According to r2SCAN+rVV10, an Yb2PbS4(110) slab (No. 62) (top layer half a layer of S, then YbS, YbS, Pb2S2, YbS, YbS and 2 S) has a half the trace of the surface stress tensor (tensile positive) of 0.6 N/m.
At the r2SCAN+rVV10 level, C12H10Cl2N2S2 (No. 9) shows an avg. Bader vol. (C) of 10.2 Å^3, an avg. Bader vol. (H) of 5.3 Å^3, an avg. Bader vol. (N) of 16.0 Å^3, an avg. Bader vol. (S) of 25.3 Å^3 and an avg. Bader vol. (Cl) of 29.5 Å^3.
According to r2SCAN+U, Ni2InNbO6 (R3) has a bulk modulus K of 182 GPa.
According to HSE06, PbCs2Cl2At2 (No. 139) (at 3 GPa) has a theoretical electronic band gap of 2.78 eV.
At the r²SCAN level, CoMg3La4 (No. 123) shows a hyperbolic bandwidth of 0.00 eV and an avg. Im ε_inter for λ from 800 to 2500 nm of 36.
At the r²SCAN level, 6H-IrSrO3 shows a density ρ of 8.57 g/cm^3.
According to MACE-MPA-0 (machine-learned potential), A15 Fe (remark: without LO-TO splitting) has a highest Γ-point phonon frequency of 257 cm-1.
At the r²SCAN level, V3S4 (No. 176) (at 600 K) shows an a-axis κ_ph within one 100 nm crystallite of 1.5 W/(m·K), a grain-interior phonon thermal conductivity parallel to b at 100 nm grain size of 1.5 W/(m·K) and a lattice contribution to the thermal conductivity along c within one grain of size 100 nm of 3.3 W/(m·K).
According to r2SCAN+rVV10, face-centered cubic Pt(110) on an orthorhombic ScAlN2(110) [wurtzite (10-10)] substrate (remark: this method failed a lab check: work of separation) has a work of separation per unit area of 3.06 J m-2.
According to DD-RSH-CAM, P incorporated on the S sublattice in Sc2S3 (No. 12) (site 8j at 0.25 0.34 0.76) has an acceptor ionization energy (0/-) of 1.05 eV and a (0/-) level's depth below the conduction band minimum of 1.24 eV.
At the r²SCAN level, PbCuLa3Se7 (No. 173) shows a cell volume per atom of 27.0 Å3/atom.
At the HSE06 + spin-orbit coupling level, InLaS3 (No. 62) shows an undoped conductivity σ along lattice vector a divided by scattering time τ at 900 K of 0.00015 ×10¹⁸ per Ω m s, an intrinsic b-axis conductivity normalised by the relaxation time τ at 900 K of 0.00032 ×10¹⁸ per Ω m s and an intrinsic electrical conductivity in the c direction divided by the relaxation time at 900 K of 7.2e-05 ×10¹⁸ per Ω m s.
At the r²SCAN level, ZrCe4O10 (No. 166) shows a number of electrons in occupied 5d states per Ce atom of 1.3, a DOS-weighted average of E − E_VBM over occupied Ce 5d states of -2.83 eV, a number of electrons in occupied 4f states per Ce atom of 0.9, a DOS-weighted average of E − E_VBM over occupied Ce 4f states of -1.26 eV, a number of electrons in occupied 4d states per Zr atom of 1.7 and a DOS-weighted average of E − E_VBM over occupied Zr 4d states of -2.81 eV.
At the r2SCAN + spin-orbit coupling level, Co2RhPt (I4/mmm) shows a MAE/V of -1.18 MJ/m³, a magneto-crystalline anisotropy energy E_MCA of -0.19 meV per magnetic atom and a spin magnetisation of 1.26 T.
At the r²SCAN level, TiP4 (No. 15) shows a d(log moment)/d(log volume) of 4.85 and a B of 90.5 GPa.
At the PBE level, hexagonal TiB2 shows a rigidity modulus μ of the isotropic aggregate of 256 GPa, an E (polycrystalline average) of 574 GPa, an isotropic transverse contraction ratio of 0.123, a C11 of 648 GPa, a C12 of 68.9 GPa and a C13 of 105 GPa. Measurements on TiB2 (P6/mmm) find a shear modulus of 262.6 GPa (single crystal, 300 K, rectangular parallelepiped resonance), a Young's modulus of 551 GPa (hexagonal, ceramic, hot pressed), a Poisson's ratio of 0.11 (ceramic, hot pressed), a C11 of 690 GPa (single crystal), a C12 of 48.98 GPa (single crystal, 300 K) and a C13 of 101 GPa (hexagonal).
At the r²SCAN level, an AlMgF5(110) slab (No. 71) (top layer half a layer of F, then F and MgAlF2) shows a γ_surf of 0.54 J m-2.
At the r²SCAN level, Os2ZrSc (No. 225) shows a smallest eigenvalue of the plasma frequency tensor of 6.22 eV, an intermediate principal plasma energy normalized to the largest of 1, an integrated solar absorptance A_sol of an optically flat surface of 44 %, a daylight transmittance at a film thickness of 10 nm of 16 %, a plasmonic quality factor −ε_1/ε_2 at 633 nm of 0.00 and a power reflection coefficient at 633 nm of 47 %.
According to r²SCAN, PdRhV2 (No. 123) has a hyperbolic bandwidth of 0.00 eV and an avg. Im ε_inter for λ from 800 to 2500 nm of 50.
According to r2SCAN with HSE06 band edges, N on O's site in ZnAl10O16 (R3m) (site 9b at 0.15 0.85 0.27, in the growth that favours it most) (remark: further charges may be stable) has an E_form at the VBM (q = 0) of 2.70 eV and an E_form at the VBM (q = -1) of 4.74 eV.
According to PBE0@PBE, SnZrPb2O6 (No. 6) has a theoretical electronic band gap of 4.49 eV.
According to vdW-DF2, Ag5Co (No. 65) (remark: not the ground state) has a cell volume per atom of 18.9 Å3/atom.
According to r2SCAN+rVV10, In4I4Br (No. 12) has a ħω_p (intraband, unscreened) of 1.79 eV, a minimum Drude plasma frequency over polarization directions of 1.29 eV, a lowest plasmon frequency of 0.97 eV, a width of the transparent region above the plasmon frequency of 1.00 eV, a percentage of solar radiation absorbed by an opaque slab of 74 % and a visible light transmission (VLT) through a 10 nm film of 64 %.
At the r²SCAN level, SnNb2C MAX phase (No. 194) shows a number of electrons in occupied 4d states per Nb atom of 4.2, a centre of gravity of the occupied Nb 4d states with respect to the Fermi energy of -3.27 eV, a number of electrons in occupied 5s states per Sn atom of 1.4, a centre of gravity of the occupied Sn 5s states with respect to the Fermi energy of -8.00 eV, a number of electrons in occupied 5p states per Sn atom of 2.7 and a centre of gravity of the occupied Sn 5p states with respect to the Fermi energy of -3.63 eV.
According to r²SCAN, AuLaSb2 (No. 129) (remark: with spin-orbit coupling) has an energy relative to competing phases of 48 meV/atom.
According to r²SCAN, Sn3Zn4Sr2Ge (No. 115) has a λ at the reflectance dip of 740 nm and a R at the reflectance dip of 45 %.
According to r²SCAN, Rh3Ca4H12 (No. 229) has a shortest Rh–H bond length of 1.69 angstrom and a shortest Ca–H bond length of 2.57 angstrom.
According to r²SCAN, alpha-AlNaO2 (temperature: 300) has a c-axis lattice thermal conductivity at room temperature from the Boltzmann transport equation with r2SCAN of 13.27 W/(m·K).
At the r²SCAN level, Ni4W (No. 139) shows a lowest optical phonon frequency at Γ (imaginary shown as negative) of 108.5 cm-1.
At the r2SCAN with HSE06 band edges level, Sn incorporated on the Bi sublattice in ScBi3O6 (No. 148) shows a luminescence band width at room temperature for capture of a hole by the defect with charge -1 of 0.60 eV.
According to r2SCAN+rVV10, thiogallate-type Al2CdSe4 has an elastic modulus c16 of -1.5 GPa.
According to PBEsol, Al2B3P4Sb (R3m) (on the lattice of Al2B3P4As) (remark: doubtful: the gap is so narrow that the bands may be crossed or inverted) has a theoretical minimum vertical band gap of 1.152 eV.